Calculated properties

Nb2Se3 (P2_1/m) | r2SCAN meta-GGA | volume per atom 21 Å^3/atom [observed: volume 20.02 Å³/atom (diffraction)]
Ca3Ga2P4 (C2/c), Ga antisite on the Ca site (GaCa), 4e site at (0, 0.1, 0.25), most favorable growth conditions for the defect | r²SCAN with HSE06 band edges (remark: further charges may be stable) | defect formation energy E^f for a mid-gap Fermi level 1.66 eV
NbW4Mo2 (Fmm2), (100) surface, 7.9 Å film | DFT (PBEsol) | surface energy 3.9 J/m^2
Ba3Cu2Sb4 (C2/m) | r²SCAN+rVV10 | elastic constant C11 67.1 GPa | elastic constant C12 26.4 GPa | elastic constant C13 19.3 GPa | elastic constant C22 105 GPa | elastic constant C23 34.6 GPa | elastic constant C33 58.0 GPa
Mg14ZnCrO16 (Pmmm) | r²SCAN+U | Cr quadrupolar coupling constant C_Q (absolute value) 30.3 MHz | highest nuclear quadrupole resonance frequency of chromium 17.3 MHz
AlGaAs2(100) [P-4m2] [zincblende (110)]/CuBr(110) [F-43m] heterostructure | HSE06 hybrid DFT (remark: not checked against measurements) | valence band lineup (film measured from the substrate) 0.63 eV | conduction band lineup (film measured from the substrate) 0.22 eV
Ba3Ti2O7 (I4/mmm) | r2SCAN meta-GGA (remark: has imaginary modes) | ion-clamped dielectric constant 5.15 | refractive index 2.27 | linear birefringence 0.057 | sub-bandgap reflectance 0.151 | clamped-ion polarisability 23.7 Å³ per formula unit | ω_LO,max 643 cm-1
Ti3BBi (P6_3/mmc) | r2SCAN meta-GGA | N(E_F) including spin-orbit coupling 0.40 per eV per atom
Ba5NbN5 (Pbcm) | r²SCAN shifted to the HSE06 gap | calculated absorption edge offset above E_g 0.52 eV | direct optical absorption onset E_onset at 10 μm⁻¹ 2.87 eV | optical absorption coefficient for vertical transitions at a wavelength of 589 nm 0.014 per μm | limiting efficiency of a 0.5-micrometre-thick solar cell based on the direct absorption spectrum 11.2 %
La2Cu7Zn2Al (P2/m) | r2SCAN meta-GGA | DOS(E_F) 0.49 per eV per atom
La5Ir2O12 (C2/m) | r2SCAN meta-GGA | mean local plus induced spin moment per Ir atom 1.3 μB
MgHgZn2TeSe3 (Cm) | HSE06 hybrid DFT | calculated band gap E_g 1.7 eV
LaYGa2 (Amm2) | DFT (PBEsol) | intrinsic resistivity at 300 K 83 micro-ohm cm
ScNbSnC (P-6m2) | r2SCAN meta-GGA | interband part of Im ε(ω) at a photon energy of 0.5 eV 57 | interband part of Im ε(ω) at a photon energy of 0.75 eV 40 | interband part of Im ε(ω) at a photon energy of 1 eV 25 | interband part of Im ε(ω) at a photon energy of 1.25 eV 26 | interband part of Im ε(ω) at a photon energy of 1.5 eV 28 | interband part of Im ε(ω) at a photon energy of 2 eV 19
Na2Mn2Cl3F3 (R32) | r²SCAN+U | average partial charge on sodium by Bader partitioning 0.91 e | average partial charge on manganese by Bader partitioning 1.54 e | average partial charge on chlorine by Bader partitioning -0.78 e | average partial charge on fluorine by Bader partitioning -0.86 e
Sc5Ni4Pd (P4/mmm) | r2SCAN meta-GGA | interband part of Im ε(ω) at a photon energy of 3 eV 11 | interband part of Im ε(ω) at a photon energy of 5 eV 11
Zr3WN6 (Cmc2_1) | HSE06 hybrid DFT | calculated band gap E_g 2.6 eV
C4H4BrN2NaO3 (C2/c), F replacing O (FO), Wyckoff position 8f (0.15, 0.36, 0.86), chemical potentials set by the host's decomposition products | r²SCAN+rVV10 with HSE06 band edges | formation energy at the VBM for charge state +1 0.64 eV | formation energy at the VBM for charge state 0 2.48 eV | formation energy at the VBM for charge state -1 4.50 eV
cesium hexafluorotantalate (R-3m), using the RbTaF6 cell parameters | AM05 | calculated minimum direct band gap 6.594 eV
α-PbO2-type calcium chloride | r²SCAN+rVV10 | energy offset between the first and second valence bands 0.00 eV
NbCuGaAl (Pmmm) | r2SCAN meta-GGA | V_zz(Al) 3.02 ×10²¹ V/m² | EFG asymmetry parameter η at the Al site 0.49 | Al quadrupolar coupling constant C_Q (absolute value) 10.7 MHz | highest nuclear quadrupole resonance frequency of aluminum 3.08 MHz
Ta2MoO8 (Cmm2) | DFT (PBEsol) | ΔE_f -2.5 eV/atom
Sc5Ga2As (Amm2) | r2SCAN meta-GGA | net magnetic moment μ 0.0 Bohr magnetons per atom
CaB2C2 (I4/mcm) | r²SCAN + SOC (remark: The undoped crystal's own electrons and holes change the coefficient by 10 μV/K or more up to 10¹⁸ per cm³ at 600 K and up to 10¹⁹ at 900 K, and the second set's often at heavier doping and lower temperature too. Those values hang on the gap, and on giving electrons and holes the same relaxation time. r2SCAN usually makes a gap too narrow. HSE06 gives these bands a gap of 0.98 eV) | undoped electrical conductivity over relaxation time along the a axis at 600 K 0.020 ×10¹⁸ per Ω m s | undoped electrical conductivity over relaxation time along the a axis at 900 K 0.34 ×10¹⁸ per Ω m s | relaxation-time-normalized electrical conductivity of the undoped crystal parallel to the c axis at 600 K 0.014 ×10¹⁸ per Ω m s | relaxation-time-normalized electrical conductivity of the undoped crystal parallel to the c axis at 900 K 0.24 ×10¹⁸ per Ω m s
La2Rh4GeP3 (P-4m2) | r2SCAN meta-GGA | V_zz(La) -2.98 ×10²¹ V/m² | EFG asymmetry parameter η at the La site 0.44 | La quadrupolar coupling constant C_Q (absolute value) 14.9 MHz | highest nuclear quadrupole resonance frequency of lanthanum 3.12 MHz | V_zz(Ge) -10.7 ×10²¹ V/m² | EFG asymmetry parameter η at the Ge site 0.00
KPdF4 (Cmcm) | r2SCAN meta-GGA | mean Bader atomic volume of potassium 19.3 Å3 | mean Bader atomic volume of palladium 12.2 Å3 | mean Bader atomic volume of fluorine 15.1 Å3
YPdZnGe2 (I-4m2) | vdW-DF3-opt2 | electronic density of states near the Fermi level (within about 0.2 eV) 0.212 states/eV per atom
bismutocolumbite (bismuth niobate) | r2SCAN meta-GGA | electron band mass 1.50 m0
CoNi4Ag3 (P4mm), (100) in-plane biaxial strain of +3% | r2SCAN meta-GGA | net magnetic moment μ 0.5 Bohr magnetons per atom
B2 iron monoaluminide, (111) in-plane biaxial strain of -0.8% | rev-vdW-DF2 | electronic density of states near the Fermi level (within about 0.2 eV) 1.127 states/eV per atom | Fermi velocity averaged over the Fermi surface 3.143 10⁵ m/s | spin polarisation near the Fermi level -67.96 % | maximum spin magnetic moment on a single atom 0.643 μB | elastic strain energy 1.984 meV/atom | half-trace of the in-plane stress tensor (compression negative) -3.452 GPa [observed: unstrained FeAl (Pm-3m): ordered moment 0 μB (for Fe)]
Ti4Pd2In5 (P2/m) | r2SCAN meta-GGA | plasma energy 1.93 eV | RMS Fermi velocity 2.99 ×10⁵ m/s | bulk resistivity × electron mean free path 42.1 ×10⁻¹⁶ Ω m² | minimum plasma frequency 1.29 eV | highest plasma frequency ω_p in any direction 2.69 eV | resistivity × MFP along the best axis 23.3 ×10⁻¹⁶ Ω m²
ErPt (Pnma) | r2SCAN meta-GGA | modulus of elasticity in shear 37.2 GPa | tensile modulus 101 GPa | Poisson's ratio σ 0.36 | crystallographic density D_x 14.2 g/cc | K 115 GPa | universal anisotropy index A^U 0.59